compound	symmetry	case	method	result	experiment
chalcopyrite GeP2Zn	I-42d	-	r²SCAN+rVV10	average volume per atom 20 Å³ per atom	volume 20.05 Å³/atom (diffraction)
Co3Ge2Mn2Ni	I-42d	transition: Curie	PBE force theorem, Monte Carlo	force-theorem Curie point 885 K	-
SiO2: α-quartz with 1 O and 3 H added, and 1 Si removed, structure 8423a6	-	-	PBEsol	energy relative to the initial configuration 0.03 eV	-
BeCl4Fe2S	I4_1/amd	-	r²SCAN+U	calculated density 2.79 g cm⁻³; decomposition energy ΔEd (compound minus competing phases) 146 meV/atom	-
RbPt2S3	R-3m	-	r²SCAN	average volume per atom 24 Å³ per atom	-
BaCO3	R3m	-	GGA-PBE	effective mass of electrons 0.88 m0	-
CaO6Th3	R-3m	-	r²SCAN	calculated density 7.98 g cm⁻³; E_coh 7.43 eV per atom	-
La5Rh3Y2	I2_13	-	r²SCAN	average volume per atom 28 Å³ per atom	-
Hg2ILiS2	Cmc2_1	-	HSE	theoretical direct band gap 1.95 eV	-
Cu3Ga2Mn3	P-6m2	-	r²SCAN	highest magnetic moment on any atom 3.67 Bohr magnetons; saturation magnetisation μ_0M_s 0.00 T; magnitude of the spin polarization at the Fermi level 0.0 %; E(lowest non-FM order) − E(FM) -86 meV per magnetic atom	-
SnSi3	P-3m1	-0.5% biaxial strain in the (10-10) plane	GFN1-xTB (tight binding)	lowest Γ-point phonon frequency excluding acoustic modes (imaginary reported as negative) 32.34 cm^-1	-
AsAuGaP	P3m1	in the unit cell of InGaPAs	PW91	DOS within ~0.2 eV of EF 0.835 states/eV per atom; ⟨vF⟩ 3.732 10⁵ m/s	-
Cs3TaTe5	Cmc2_1	-	r²SCAN	calculated density 5.41 g cm⁻³; E_coh 3.24 eV per atom; total density of states (TDOS) at EF 0.473 per eV per atom	-
fluorite-type ScH2	Fm-3m	-	PET-OMat-S (machine-learned potential)	average volume per atom 9 Å³ per atom	volume 9.12 Å³/atom (diffraction)
BeMoO4	P3_121	-	r²SCAN	hole self-trapping energy 0.48 eV; hole polaron level above the VBM 1.40 eV	-
AgP2RhSe6	C2/c	-	r²SCAN+rVV10	average volume per atom 24 Å³ per atom	-
nitratine (NaNO3)	R-3c	-	GGA-PBEsol	elastic stiffness c33 31.79 GPa; elastic stiffness c44 14.56 GPa; νH 0.292; isotropic aggregate VP 4.567 km/s; aggregate shear-wave velocity VS 2.475 km/s; Debye temperature from elastic constants 355.1 K	C33 32.84 GPa (ultrasonic), C44 11.3 GPa (nitratine, single crystal, 298 K), longitudinal speed of sound 5.31 km/s (298 K)
In4GaAs2Sb3	Cm	-	GGA-PBEsol	mean As–neighbor distance (4 nearest neighbors) 2.632 Å	-
I6Li2Te	R-3	-	r²SCAN+rVV10	minimum directional electron effective mass 1.68 m0; heaviest principal electron mass 3.76 m0; electron density-of-states effective mass 8.74 m0; interband spacing to the next-higher band at the electron band edge 0.12 eV; minimum CB to CB+1 separation ΔE_min around the CBM 0.00 eV; lowest hole effective mass in any crystal direction 1.66 m0	-
Ca3CrS4	Cmce	-	r²SCAN+rVV10	calculated density 2.91 g cm⁻³; decomposition energy ΔEd (compound minus competing phases) 54 meV/atom; E_coh 4.87 eV per atom	-
CaGe2MnY	Cmcm	-	r²SCAN	average volume per atom 22 Å³ per atom	-
PbCdF6	R-3	-	r²SCAN	theoretical direct band gap 3.07 eV	-
alpha-O6Pb3S	-	-	r²SCAN+rVV10	average volume per atom 16 Å³ per atom	volume 16.23 Å³/atom (diffraction)
H6LiMgPd	F-43m	-	r²SCAN	E_f -0.1 eV per atom	-